First-principles data

CaO | PBEsol | G_VRH: 80.17 GPa | E_VRH: 195.4 GPa | elastic tensor component C11: 230.0 GPa | elastic tensor component C12: 58.81 GPa | elastic tensor component C44: 76.74 GPa [expt.: shear modulus 81.2 GPa (cubic), Young's modulus 200 GPa (ceramic), C11 219.4 GPa (Brillouin scattering), C12 61 GPa (rock-salt, single crystal, 300 K), C44 80.6 GPa (lime, single crystal, 298 K)]
cubic CdS in F-43m, on the lattice of CdSe | PET-OMAD-S (machine-learned potential) | G_VRH: 19.04 GPa | E_VRH: 47.82 GPa | elastic tensor component C11: 49.09 GPa | elastic tensor component C12: 24.45 GPa | elastic tensor component C44: 25.48 GPa | Poisson's ratio (Voigt–Reuss–Hill average): 0.256 [expt.: unstrained CdS (P63mc): Young's modulus 45 GPa, Poisson's ratio 0.38; unstrained CdS (hexagonal, P63mc): shear modulus 15 GPa (polycrystal, 293 K)]
cubic ordered Ba₀.₅Ca₀.₅ZrO₃ in Fm-3m | PBEsol+U | G_VRH: 93.55 GPa | E_VRH: 236.0 GPa | elastic tensor component C11: 336.9 GPa | elastic tensor component C12: 78.83 GPa | elastic tensor component C44: 75.27 GPa
antifluorite K₂Te, +2% biaxial strain in the (001) plane | PBEsol | G_VRH: 6.84 GPa | E_VRH: 17.44 GPa | E(ε) − E(0): 2.418 meV/atom | mean in-plane stress (negative in compression): 0.513 GPa | Poisson's ratio (Voigt–Reuss–Hill average): 0.275
cubic ordered Zn₀.₂₅Cd₀.₇₅S in P-43m | PET-OMAD-S (machine-learned potential) | G_VRH: 21.18 GPa | E_VRH: 57.20 GPa | maximum zone-centre phonon frequency ω_max of the modelled cell: 295.3 1/cm | ΔE_mix vs. F-43m ZnS and F-43m CdS: 9.179 meV/atom | Poisson's ratio (Voigt–Reuss–Hill average): 0.350 | polycrystalline longitudinal sound velocity: 4.404 km s⁻¹
zinc-blende HgSe in F-43m | PBEsol | G_VRH: 14.46 GPa | E_VRH: 39.66 GPa | elastic tensor component C11: 61.55 GPa | elastic tensor component C12: 46.47 GPa | elastic tensor component C44: 22.32 GPa | Poisson's ratio (Voigt–Reuss–Hill average): 0.372 [expt.: shear modulus 14.8 GPa (isotropic average of measured elastic constants), C11 59.5 GPa (300 K, 10 MHz ultrasonic pulse-echo), C12 44 GPa (300 K), C44 22 GPa (cubic), Poisson's ratio 0.361 (isotropic average of measured elastic constants)]
tetragonal Ba₂SrZr₃O₉ in P4/mmm | MACE-MPA-0 (machine-learned potential) | G_VRH: 85.52 GPa | E_VRH: 216.0 GPa | elastic tensor component C11: 294.2 GPa | elastic tensor component C12: 81.63 GPa | elastic tensor component C13: 80.17 GPa | elastic tensor component C33: 293.1 GPa
FeSi-type CoSi, at 4.5 GPa | PET-OMAD-S (machine-learned potential) | G_VRH: 127.5 GPa | E_VRH: 326.2 GPa | elastic tensor component C11: 413.7 GPa | elastic tensor component C12: 162.6 GPa | elastic tensor component C44: 128.8 GPa | Poisson's ratio (Voigt–Reuss–Hill average): 0.279 [expt.: CoSi (P213) at ambient pressure: C11 345.3 GPa (single crystal, 300 K), C12 133.2 GPa (single crystal, 6.5 K, sound velocities), C44 118.5 GPa (single crystal, 6.5 K, sound velocities)]
delafossite CuGaO₂ | PBEsol | G_VRH: 61.75 GPa | E_VRH: 164.9 GPa | elastic tensor component C11: 243.4 GPa | elastic tensor component C12: 87.19 GPa | elastic tensor component C13: 107.1 GPa
MgTe in Fm-3m | PBEsol | G_VRH: 33.15 GPa | E_VRH: 81.56 GPa | elastic tensor component C11: 100.3 GPa | elastic tensor component C12: 25.34 GPa | elastic tensor component C44: 30.54 GPa
cubic TiRu in Pm-3m, on the lattice of HfRu | SevenNet-0 (machine-learned potential) | G_VRH: 16.43 GPa | E_VRH: 46.88 GPa | elastic tensor component C11: 160.5 GPa | elastic tensor component C12: 80.13 GPa | elastic tensor component C44: 8.11 GPa | Poisson's ratio (Voigt–Reuss–Hill average): 0.427
HAlO2 in Pmn21, -1.5% biaxial strain in the (001) plane | PBEsol | G_VRH: 162.1 GPa | E_VRH: 382.6 GPa | E(ε) − E(0): 4.692 meV/atom | mean in-plane stress (negative in compression): -7.158 GPa | Poisson's ratio (Voigt–Reuss–Hill average): 0.180 [expt.: unstrained HAlO2 (Pmn21): shear modulus 145.2 GPa (single crystal, Brillouin scattering)]
tetragonal RuCuAl₂ in P4/mmm | PET-OMat-S (machine-learned potential) | G_VRH: 86.49 GPa | E_VRH: 218.5 GPa | elastic tensor component C11: 244.8 GPa | elastic tensor component C12: 115.1 GPa | elastic tensor component C13: 103.6 GPa | elastic tensor component C33: 250.3 GPa
IrCu2Al in R3m | PET-OMat-S (machine-learned potential) | G_VRH: 35.21 GPa | E_VRH: 99.06 GPa | elastic tensor component C11: 282.0 GPa | elastic tensor component C12: 140.3 GPa | elastic tensor component C13: 113.4 GPa | elastic tensor component C33: 293.5 GPa
beta-HgS in F-43m | PET-OMAD-S (machine-learned potential) | G_VRH: 14.14 GPa | E_VRH: 39.27 GPa | elastic tensor component C11: 67.61 GPa | elastic tensor component C12: 53.82 GPa | elastic tensor component C44: 22.79 GPa | Poisson's ratio (Voigt–Reuss–Hill average): 0.388 [expt.: C11 81.3 GPa (β, 300 K), C12 62.2 GPa (β, 300 K), C44 26.4 GPa (β, 300 K)]
delafossite CuInO2 in R-3m | LDA | G_VRH: 38.80 GPa | E_VRH: 107.1 GPa | elastic tensor component C11: 194.3 GPa | elastic tensor component C12: 87.02 GPa | elastic tensor component C13: 123.0 GPa
tetragonal HfZrCSi in P4/mmm | SevenNet-0 (machine-learned potential) | G_VRH: 82.76 GPa | E_VRH: 211.8 GPa | elastic tensor component C11: 237.8 GPa | elastic tensor component C12: 137.1 GPa | elastic tensor component C13: 68.43 GPa | elastic tensor component C33: 431.7 GPa
Ga3P2Sb in P3m1 | PET-OMAD-S (machine-learned potential) | G_VRH: 36.07 GPa | E_VRH: 91.55 GPa | elastic tensor component C11: 116.7 GPa | elastic tensor component C12: 42.40 GPa | elastic tensor component C13: 34.59 GPa | elastic tensor component C33: 138.5 GPa
smithsonite (ZnCO3) in R-3c | PET-OMAD-S (machine-learned potential) | G_VRH: 58.07 GPa | E_VRH: 151.1 GPa | elastic tensor component C11: 257.4 GPa | elastic tensor component C12: 106.8 GPa | elastic tensor component C13: 72.72 GPa | elastic tensor component C33: 163.1 GPa
tetragonal MgAl₂GeN₄ in I-4 | PET-OMAD-S (machine-learned potential) | G_VRH: 98.98 GPa | E_VRH: 250.0 GPa | elastic tensor component C11: 252.8 GPa | elastic tensor component C12: 137.4 GPa | elastic tensor component C13: 136.1 GPa | elastic tensor component C33: 258.2 GPa
Cs₂AgBiBr₆ double perovskite | PET-OMAD-S (machine-learned potential) | G_VRH: 9.27 GPa | E_VRH: 24.79 GPa | elastic tensor component C11: 43.20 GPa | elastic tensor component C12: 16.34 GPa | elastic tensor component C44: 7.21 GPa | Poisson's ratio (Voigt–Reuss–Hill average): 0.337 [expt.: Young's modulus 22.6 GPa, C11 40.2 GPa (single crystal, 293 K, Brillouin light scattering), C12 17.6 GPa (by inelastic x-ray scattering, on a single crystal), C44 10.1 GPa (single crystal, 293 K, Brillouin light scattering)]
L12 Pd₃Pt in Pm-3m | PBEsol | G_VRH: 60.96 GPa | E_VRH: 168.0 GPa | maximum zone-centre phonon frequency ω_max of the modelled cell: 227.5 1/cm | Poisson's ratio (Voigt–Reuss–Hill average): 0.378 | polycrystalline longitudinal sound velocity: 4.616 km s⁻¹ | transverse sound velocity v_t of the polycrystalline aggregate: 2.045 km s⁻¹
trigonal ordered Hg₀.₅Zn₀.₅Se in P3m1 | PBEsol | G_VRH: 18.70 GPa | E_VRH: 50.42 GPa | elastic tensor component C11: 77.22 GPa | elastic tensor component C12: 43.87 GPa | elastic tensor component C13: 38.96 GPa | elastic tensor component C33: 103.8 GPa
orthorhombic WMo₂Si₆ in C222 | r²SCAN | G_VRH: 165.6 GPa | E_VRH: 399.6 GPa | Poisson's ratio (Voigt–Reuss–Hill average): 0.207 | polycrystalline longitudinal sound velocity: 7.705 km s⁻¹ | transverse sound velocity v_t of the polycrystalline aggregate: 4.685 km s⁻¹ | θ_D from elastic constants: 650.2 K